Simulation summary

Task: estimate the r²SCAN result for CrSi₂ [No. 70].
Answer: shear modulus 156 GPa, Young's modulus 377 GPa, Poisson ratio 0.21, density 5.18 g/cm³, hydrostatic bulk modulus 216 GPa and universal anisotropy index 0.41
In the lab, CrSi2 (P6222) shows a shear modulus of 153.3 GPa (single crystal), a Young's modulus of 354.6 GPa (single crystal), a Poisson's ratio of 0.16 (single crystal), a density of 4.93 g/cm³ (298 K, experimental, not X-ray) and a bulk modulus of 172 GPa (single crystal).

Q: What does r²SCAN give for Rb2Cu(SO4)2·6H2O [P21/c]?
A: The shear modulus is 10.2 GPa, the Young's modulus is 27.1 GPa, the Poisson ratio is 0.33, the density is 2.61 g/cm³, the hydrostatic bulk modulus is 26.6 GPa and the universal anisotropy index is 0.79.
Experimentally, Rb2Cu(SO4)2·6H2O (P21/c) has a density of 2.57 g/cm³.

Q: What does r²SCAN give for InPtRhTi [No. 119]?
A: The shear modulus is 73.0 GPa, the Young's modulus is 195 GPa, the Poisson ratio is 0.33, the density is 12.1 g/cm³, the hydrostatic bulk modulus is 195 GPa and the universal anisotropy index is 1.3.

Task: estimate the r²SCAN result for CuFe₃Pt₄ [No. 123].
Answer: shear modulus 82 GPa and Young's modulus 218 GPa

Task: estimate the r²SCAN result for Hf₃N₂Zr [No. 164].
Answer: shear modulus 100 GPa, Young's modulus 254 GPa, Poisson ratio 0.26, density 11.5 g/cm³, hydrostatic bulk modulus 179 GPa and universal anisotropy index 1.2

Task: estimate the r²SCAN result for ZrPtZn3 [P21/m].
Answer: shear modulus 52.8 GPa, Young's modulus 140 GPa, Poisson ratio 0.33, density 10.2 g/cm³, hydrostatic bulk modulus 130 GPa and universal anisotropy index 1.6

Task: estimate the r2SCAN+rVV10 result for PSe₂Ti₂ [No. 166].
Answer: shear modulus 34.0 GPa, Young's modulus 84.1 GPa, Poisson ratio 0.24, density 4.94 g/cm³, hydrostatic bulk modulus 46.3 GPa and universal anisotropy index 2.6

Q: What does r²SCAN give for AlHfMo [No. 74]?
A: The shear modulus is 83.6 GPa, the Young's modulus is 214 GPa, the Poisson ratio is 0.28, the density is 9.53 g/cm³, the hydrostatic bulk modulus is 163 GPa and the universal anisotropy index is 0.16.

Task: estimate the r2SCAN+rVV10 result for IO₇SeTl [No. 4].
Answer: shear modulus 11 GPa and Young's modulus 30 GPa

Task: estimate the r2SCAN+rVV10 result for IO₃ [No. 2].
Answer: shear modulus 22.3 GPa, Young's modulus 58.0 GPa, Poisson ratio 0.30, density 5.42 g/cm³, hydrostatic bulk modulus 40.8 GPa and universal anisotropy index 2.6

Task: estimate the r2SCAN+rVV10 result for C₉H₄Cl₆O₄ [No. 4].
Answer: shear modulus 7.1 GPa, Young's modulus 17.8 GPa, Poisson ratio 0.25, density 1.94 g/cm³, hydrostatic bulk modulus 11.4 GPa and universal anisotropy index 1.1

Task: estimate the r²SCAN result for CdGeIn₂N₄ [No. 82].
Answer: shear modulus 63 GPa and Young's modulus 166 GPa

Q: What does r²SCAN give for NbTa₇ [No. 139]?
A: The shear modulus is 63.0 GPa, the Young's modulus is 171 GPa, the Poisson ratio is 0.36, the density is 15.6 g/cm³, the hydrostatic bulk modulus is 200 GPa and the universal anisotropy index is 0.05.

Task: estimate the r²SCAN result for Ba₃FeN₃ [No. 176].
Answer: shear modulus 20.8 GPa, Young's modulus 52.6 GPa, Poisson ratio 0.27, density 5.36 g/cm³, hydrostatic bulk modulus 33.6 GPa and universal anisotropy index 0.52

Task: estimate the r²SCAN result for Cu₂Se₃Ti [No. 12].
Answer: shear modulus 29.0 GPa, Young's modulus 74.0 GPa, Poisson ratio 0.28, density 5.83 g/cm³, hydrostatic bulk modulus 51.9 GPa and universal anisotropy index 0.46

Task: estimate the r²SCAN result for FeH₈Mg₂Sr [No. 164].
Answer: shear modulus 48.3 GPa, Young's modulus 113 GPa, Poisson ratio 0.17, density 2.94 g/cm³, hydrostatic bulk modulus 57.0 GPa and universal anisotropy index 0.11

Q: What does r²SCAN give for CoRuY [No. 74]?
A: The shear modulus is 40.2 GPa, the Young's modulus is 110 GPa, the Poisson ratio is 0.36, the density is 8.22 g/cm³, the hydrostatic bulk modulus is 133 GPa and the universal anisotropy index is 0.68.

Q: What does r2SCAN+rVV10 give for C₆H₈Cu₂I₂N₂ [No. 2]?
A: The shear modulus is 6.5 GPa, the Young's modulus is 17.2 GPa, the Poisson ratio is 0.32, the density is 3.27 g/cm³, the hydrostatic bulk modulus is 14.6 GPa and the universal anisotropy index is 4.3.

Q: What does r²SCAN give for CaPd4Sn2 [I4/mcm]?
A: The shear modulus is 24.0 GPa, the Young's modulus is 67.3 GPa, the Poisson ratio is 0.40, the density is 8.52 g/cm³, the hydrostatic bulk modulus is 114 GPa and the universal anisotropy index is 0.93.

Task: estimate the r²SCAN result for Zr3Zn2 [P4/mmm].
Answer: shear modulus 48.7 GPa, Young's modulus 127 GPa, Poisson ratio 0.30, density 6.91 g/cm³, hydrostatic bulk modulus 108 GPa and universal anisotropy index 1.3
Measurements on Zr3Zn2 (P42/mnm) find a density of 6.6 g/cm³ (single crystal).

Q: What does r²SCAN give for ZrZn2Sn [P4/mmm]?
A: The shear modulus is 63 GPa and the Young's modulus is 157 GPa.

Task: estimate the r²SCAN result for CoGaRhZn [No. 216].
Answer: shear modulus 80.0 GPa, Young's modulus 208 GPa, Poisson ratio 0.30, density 9.66 g/cm³, hydrostatic bulk modulus 171 GPa and universal anisotropy index 0.77

Task: estimate the r²SCAN result for CuMnTi₆ [No. 139].
Answer: shear modulus 58.1 GPa, Young's modulus 149 GPa, Poisson ratio 0.29, density 5.46 g/cm³, hydrostatic bulk modulus 116 GPa and universal anisotropy index 0.28

Q: What does r2SCAN+U give for NiO₆PtSn [No. 102]?
A: The shear modulus is 70.7 GPa, the Young's modulus is 185 GPa, the Poisson ratio is 0.31, the density is 7.83 g/cm³, the hydrostatic bulk modulus is 152 GPa and the universal anisotropy index is 3.5.

Q: What does r²SCAN give for Ga₃Ni₂Pd [No. 123]?
A: The shear modulus is 44.8 GPa, the Young's modulus is 124 GPa, the Poisson ratio is 0.38, the density is 9.38 g/cm³, the hydrostatic bulk modulus is 172 GPa and the universal anisotropy index is 2.8.

Task: estimate the r²SCAN result for Sb₂SiZr [No. 6].
Answer: shear modulus 61.0 GPa, Young's modulus 149 GPa, Poisson ratio 0.22, density 6.70 g/cm³, hydrostatic bulk modulus 88.5 GPa and universal anisotropy index 0.53

Task: estimate the r2SCAN+U result for F₆FeGe [No. 2].
Answer: shear modulus 22.9 GPa, Young's modulus 55.4 GPa, Poisson ratio 0.21, density 4.12 g/cm³, hydrostatic bulk modulus 27.5 GPa and universal anisotropy index 3.2

Task: estimate the r²SCAN result for AgAu₄Nb [No. 123].
Answer: shear modulus 29.9 GPa, Young's modulus 84.2 GPa, Poisson ratio 0.41, density 15.7 g/cm³, hydrostatic bulk modulus 150 GPa and universal anisotropy index 1.4

Task: estimate the r²SCAN result for CoP₂Ru [No. 11].
Answer: shear modulus 108 GPa, Young's modulus 276 GPa, Poisson ratio 0.28, density 7.35 g/cm³, hydrostatic bulk modulus 207 GPa and universal anisotropy index 0.27

Task: estimate the r²SCAN result for AgIn₃La₂ [No. 156].
Answer: shear modulus 35 GPa and Young's modulus 88 GPa

Task: estimate the r2SCAN+rVV10 result for AgRh2Ir3As4Te8 [P-3].
Answer: shear modulus 68 GPa and Young's modulus 172 GPa

Q: What does r2SCAN+U+rVV10 give for α-Fe₂O₃?
A: The shear modulus is 94 GPa and the Young's modulus is 247 GPa.
When Fe2O3 (R-3c) is measured, the shear modulus is 91 GPa (hematite, 298 K) and the Young's modulus is 275 GPa (hematite).